First-principles data

| Formula | Space group | lab value | Method | Shear modulus [GPa] | Young's modulus [GPa] | Poisson ratio | Density [g/cm³] | Hydrostatic bulk modulus [GPa] | Universal anisotropy index |
|---|---|---|---|---|---|---|---|---|---|
| Cs2V4O9 | P42/m | - | r2SCAN+U | 19.7 | 51.1 | 0.30 | 4.06 | 41.3 | 1.3 |
| LaCu2Al3 | P6/mmm, no. 191 | - | r2SCAN | 65.0 | 160 | 0.23 | 5.45 | 98.3 | 0.14 |
| VCrMn2 | P4/mmm, no. 123 | - | r2SCAN | 87.9 | 203 | 0.15 | 6.39 | 97.1 | 0.00 |
| PdSn4P2 | P2/m, no. 10 | - | r2SCAN+rVV10 | 28.3 | 74.6 | 0.32 | 6.12 | 65.2 | 0.69 |
| silver chromate (Ag2CrO4) | Fddd, no. 70 | Ag2CrO4 (Pnma): density = 5.62 g/cm³ (298 K), bulk modulus = 52 GPa (powder, 295 K, X-ray diffraction in a diamond-anvil cell to 3.5 GPa) | r2SCAN | 11.7 | 33.0 | 0.41 | 5.71 | 54.8 | 6.1 |
| Ni(VO)2(PO4)2·4H2O | I4/m, no. 87 | - | r2SCAN+U | 34.7 | 90.9 | 0.31 | 2.92 | 79.2 | 0.97 |
| C6H11Cd2Cl5N2O3 | P-1, no. 2 | - | r2SCAN+rVV10 | 7.6 | 20.0 | 0.31 | 2.54 | 16.9 | 1.3 |
| MnFeSi2O6 | C2/c, no. 15 | MnFeSi2O6 (pyroxmangite, P-1): density = 3.817 g/cm³ (298 K, X-ray) | r2SCAN+U | 48.2 | 123 | 0.27 | 3.80 | 75.1 | 1.6 |